Within AM05, cubic ReO3 (Pm-3m, #221) is found to have a Fermi velocity averaged over the Fermi surface of 8.870 10⁵ m/s.
Within GGA-PBE, L10 NiZn (P4/mmm, #123) is found to have a bulk modulus K of 149 GPa.
ZrTiCo2As2 (P-4m2) was studied in r2SCAN+rVV10, where its directionally averaged hole effective mass (harmonic mean) equals 1.062 mₑ.
In the lab, AlN (F-43m) shows a highest zone-centre phonon of 646 cm⁻¹ (film, infrared spectroscopic ellipsometry). Within LDA, wurtzite AlN (P63mc) (at 20 GPa) (remark: without LO-TO splitting) is found to have a highest phonon wavenumber at q = 0 (without LO–TO splitting) of 802 cm-1.
ScNb4GaSi3 (Pc) was studied in PBEsol, at 300 K with vibrations, where its atomic volume at 300 K with phonon contributions (PBEsol) equals 16.35 Å³/atom.
Within r2SCAN+rVV10, Sn4As3I (Pm-3m, #221) is found to have a cell volume per atom of 26.6 Å³/atom.
Within HSE, MoSI (F-43m, #216) is found to have a calculated energy band gap of 1.71 eV.
MnSiB (Pmn21, #31) was studied in GGA-PBE, where its density equals 4.96 g cm⁻³, its energy above the convex hull of competing phases equals 302 meV/atom, its cohesion energy equals 4.99 eV per atom and its DOS(E_F) equals 0.33 per eV per atom.
Lu4CuFe3O12 (P-1, #2) was studied in r2SCAN+U, where its cell volume per atom equals 10.8 Å³/atom.
Within r²SCAN, Dy5Pd2Pb (I4/mcm, #140) is found to have a density of 9.94 g cm⁻³, an energy above the convex hull of competing phases of 21 meV/atom and a DOS(E_F) of 0.88 per eV per atom.
YPt5Al2 (I4/mmm, #139) was studied in r²SCAN, where its heat of formation equals -1.14 eV per atom.
KRhBi (P4/nmm, #129) was studied in r²SCAN, where its transport spin polarization (negative if minority spins dominate) equals 0.0 %, its minimum plasma frequency over all directions equals 1.32 eV, its largest plasma energy ħω_p along any direction equals 2.94 eV, its electron mean free path–resistivity product λρ_0 equals 29.5 10⁻¹⁶ Ω m², its resistivity–mean free path product along the most favorable axis equals 22.1 10⁻¹⁶ Ω m² and its resistivity times electron mean free path along the axis where the product is largest equals 89.8 10⁻¹⁶ Ω m².